| compound | symmetry | system | method | volume [Å³ per atom] | expt. |
|---|---|---|---|---|---|
| ordered Li0.5Na0.5PbCl3 | #146 | - | DFT (LDA) | 24 | - |
| Sr3Zn | #123 | - | hybrid DFT (HSE06) | 43 | - |
| PdS | #194 | - | DFT (r2SCAN) | 16 | PdS (P42/m): volume = 17.07 Å³/atom (diffraction) |
| La3ScSi2 | #71 | - | DFT (r2SCAN) | 28 | - |
| CsNp(SO4)2 | #14 | - | r²SCAN+U | 15 | volume = 15.29 Å³/atom (296 K, diffraction) |
| PtSSe | #12 | -1.2% biaxial strain in the (100) plane | rVV10 | 22 | - |
| Ni0.75Pd2.25B | #62 | randomly substituted solid solution | DFT (r2SCAN) | 12 | - |
| MgHgBeS3 | Imm2 | -3% biaxial strain in the (001) plane | r²SCAN+rVV10 | 20 | - |
| Cu17SiP9 | #119 | - | DFT (r2SCAN) | 14 | - |
| CsCl-type SmRh | - | - | DFT (r2SCAN) | 21 | volume = 20.82 Å³/atom (diffraction) |
| ordered Mg0.5Hg0.5Se | #122 | - | hybrid DFT (HSE06) | 28 | - |
| AlFBrI | R3m | - | r²SCAN+D3(BJ) | 22 | - |